First-principles data

tetragonal Mg2GeO4 in I-42d, #122 by first-order quasi-harmonic phonons in HSE06 (with r²SCAN's k-mesh correction) → HSE06 equilibrium volume at 300 K with phonon contributions 12.23 Å3/atom, fraction of the positive contribution to thermal expansion canceled by modes with negative Grüneisen parameters at 300 K (HSE06) 50 % [lab value: Mg2GeO4 (Fd-3m): volume = 10.01 Å³/atom (diffraction)]